Computed values

RbCaSb (space group P4/nmm), (100) surface, 10.7 Å film | DFT-r2SCAN | theoretical bandgap: 1.44 eV
α-CdSO4, calculated at 300 K | DFT-r2SCAN | v_median of heat-carrying phonons: 2.2 km/s
Tl4Mg2Na5 (space group P2/m) | DFT-r2SCAN | theoretical bandgap: 0.00 eV
Al6TeO12 (space group R-3) | DFT-PBEsol | lowest zone-center optical phonon frequency (negative if imaginary): 227.7 cm^-1
orthorhombic Cu2SnTe3(010)/face-centered cubic Au(100), lattice match 3 | r2SCAN+rVV10 | work of separation per unit area: 1.06 J m⁻² | minimum distance across the interface d_min: 2.60 Å | work function of Cu2SnTe3 minus that of Au: -0.587 eV
Na6MnO4 (space group P63mc) | r2SCAN+U | single-axis rms displacement u_rms (Na, 0 K): 0.067 Å | single-axis rms displacement u_rms (Mn, 0 K): 0.044 Å | single-axis rms displacement u_rms (O, 0 K): 0.066 Å
PdSe (space group R-3m) | rVV10 | compression modulus: 63 GPa
AlTa2C (space group R3m) | DFT-r2SCAN | imaginary part of the interband dielectric function at 3 eV: 15 | imaginary part of the interband dielectric function at 5 eV: 9.4
ReZnSr2O6 (space group I4/m) | DFT-r2SCAN | strontium 4d density of states at the Fermi energy per eV per strontium atom: 0.052 | zinc 3d density of states at the Fermi energy per eV per zinc atom: 0.010 | rhenium 5d density of states at the Fermi energy per eV per rhenium atom: 1.37 | oxygen 2p density of states at the Fermi energy per eV per oxygen atom: 0.15
In2Ba2O5 (space group I-42m) | DFT-PBEsol | cell volume per atom: 17.1 Å3/atom; vs lab value: In2Ba2O5 (Ima2): volume = 16.97 Å³/atom (diffraction)
Cu2CdGeTe2S2 (space group C2), interstitial Li | the study of a defect (r2SCAN, against HSE06's band edges) | defect formation energy E_f (EF at midgap, most favorable chemical potentials): 1.10 eV | interstitial E_f at EF = Eg/2 (elemental chemical potential): -0.98 eV
ThCr2Si2-type Co2ScSi2, (001) slab, top layer Sc, then Si and, on the other side, top layer Si, then 2 Co | DFT-r2SCAN | average surface energy: 1.87 J m⁻² | isotropic part of the mean tensile surface stress: -0.4 N/m
GaPtGe (space group F-43m) | DFT-r2SCAN | calculated density: 10.55 g cm⁻³ | energy above the lowest-energy combination of other phases: -1 meV/atom | cohesive energy per atom: 4.62 eV per atom | electronic DOS g(EF): 0.31 per eV per atom
Sr2Pd4AgGa3 (space group P-4m2) | DFT-r2SCAN | imaginary part of the interband dielectric function at 3 eV: 6.9 | imaginary part of the interband dielectric function at 5 eV: 4.1
trigonal CaO2H2(0001)/cubic Rb2TeCl6(111) | r2SCAN+rVV10 | work of separation per unit area: 0.321 J m⁻² | minimum distance across the interface d_min: 2.63 Å | potential step due to the interface dipole: -0.897 eV
RbKCl2F2 (space group I4mm) | r2SCAN shifted to the HSE06 gap | long-wavelength refractive index: 1.65 | electronic part of the relative permittivity (εel): 2.73 | refractive index at a wavelength of 589 nm: 1.69 | Δn (long-wavelength limit): 0.532 | birefringence at 589 nm: 0.614 | direct absorption onset at α = 1 μm⁻¹: 4.97 eV